Simulation summary

Bi₄Cu₃La₃ in I4̄3d; r2SCAN+rVV10; energy above the convex hull: 8 meV per atom; E_coh: 4.31 eV/atom; mass density: 9.52 g cm⁻³; formation energy E_f calculated with spin–orbit coupling (SOC): -0.754 eV/atom
Bi₆O₁₆P₂Ti in C2; DFT-r2SCAN; energy above the convex hull: 0.0 meV per atom; E_coh: 4.77 eV/atom; mass density: 7.79 g cm⁻³; formation energy E_f calculated with spin–orbit coupling (SOC): -1.835 eV/atom
BiGaO₃ in Pnma; DFT-r2SCAN; energy above the convex hull: 74 meV per atom; E_coh: 4.36 eV/atom; mass density: 9.30 g cm⁻³; formation energy E_f calculated with spin–orbit coupling (SOC): -1.526 eV/atom
Ag₃CsSSe in P3m1; r2SCAN+rVV10; energy above the convex hull: 40 meV per atom; E_coh: 3.16 eV/atom; mass density: 5.21 g cm⁻³
KEu(SO₄)₂·H₂O in P2₁/c; DFT-r2SCAN; energy above the convex hull: 0.0 meV per atom; E_coh: 4.52 eV/atom; mass density: 3.49 g cm⁻³
Fe4O3F5 in Pc; r2SCAN+U; energy above the convex hull: 60 meV per atom; mass density: 4.52 g cm⁻³
LiRb₂Se₄Ta in Fddd; r2SCAN+rVV10; energy above the convex hull: 25 meV per atom; E_coh: 4.08 eV/atom; mass density: 4.43 g cm⁻³; formation energy E_f calculated with spin–orbit coupling (SOC): -1.280 eV/atom
GaRhSe₃ in P2₁/m; r2SCAN+rVV10; energy above the convex hull: 68 meV per atom; E_coh: 3.93 eV/atom; mass density: 5.99 g cm⁻³
CuMgP2O7 in P-1; r2SCAN+U; energy above the convex hull: 28 meV per atom; mass density: 3.51 g cm⁻³
Ce5C6Br3 in C2/m; DFT-r2SCAN (remark: One structure of this formula that might lie lower, Ce5C6Br3 (from the Materials Project, a second form in space group C2/m, with 28 atoms in its primitive cell), went uncalculated, so the energy above the hull may be too low); energy above the convex hull: 25 meV per atom
Br₆NbRbTl in C2/c; r2SCAN+rVV10; energy above the convex hull: 83 meV per atom; E_coh: 3.30 eV/atom; mass density: 4.30 g cm⁻³; formation energy E_f calculated with spin–orbit coupling (SOC): -1.181 eV/atom
Pr₂S₅U in Pnma; DFT-r2SCAN (remark: 4f levels left out); energy above the convex hull: 0.0 meV per atom; mass density: 6.07 g cm⁻³; total magnetization excluding 4f moments: 2 μB per formula unit
Bi3AlS6 in Cmc21; r2SCAN+rVV10; energy above the convex hull: 36 meV per atom; E_coh: 3.60 eV/atom; mass density: 5.77 g cm⁻³; formation energy E_f calculated with spin–orbit coupling (SOC): -0.515 eV/atom
FeMg₂MoO₆ in P1; r2SCAN+U; energy above the convex hull: 77 meV per atom; mass density: 4.62 g cm⁻³
H₂K₃NO₃Ti in P1̄; DFT-r2SCAN; energy above the convex hull: 20 meV per atom; E_coh: 4.26 eV/atom; mass density: 2.48 g cm⁻³
K₂Li₂Te₄Th in C2/m; r2SCAN+rVV10; energy above the convex hull: 3 meV per atom; E_coh: 3.75 eV/atom; mass density: 4.72 g cm⁻³; formation energy E_f calculated with spin–orbit coupling (SOC): -1.366 eV/atom
HfMnO₆V₂ in P1; r2SCAN+U; energy above the convex hull: 80 meV per atom; mass density: 6.48 g cm⁻³; formation energy E_f calculated with spin–orbit coupling (SOC): -2.782 eV/atom
H₂O₁₂Si₄Zn₃ in P1̄; r2SCAN+rVV10; energy above the convex hull: 0.0 meV per atom; E_coh: 5.40 eV/atom; mass density: 3.71 g cm⁻³
BaN₅NpTh₂ in Immm; DFT-r2SCAN; energy above the convex hull: 22 meV per atom; E_coh: 6.25 eV/atom; mass density: 9.53 g cm⁻³; formation energy E_f calculated with spin–orbit coupling (SOC): -1.574 eV/atom
C4H8O2S2 in P21/c; r2SCAN+rVV10; energy above the convex hull: 204 meV per atom; E_coh: 4.11 eV/atom; mass density: 1.64 g cm⁻³
LiRb₂S₄V in Fddd; r2SCAN+rVV10; energy above the convex hull: 0.0 meV per atom; E_coh: 3.95 eV/atom; mass density: 2.73 g cm⁻³
CoO₆TaW in P4₂nm; r2SCAN+U; energy above the convex hull: 15 meV per atom; mass density: 8.48 g cm⁻³
Br₄Cl₄Ga₂Mn in C2/m; r2SCAN+U+rVV10; energy above the convex hull: 5 meV per atom; mass density: 3.53 g cm⁻³
CeNa₈O₆ in R3̄; DFT-r2SCAN; energy above the convex hull: 6 meV per atom; E_coh: 3.85 eV/atom; mass density: 3.41 g cm⁻³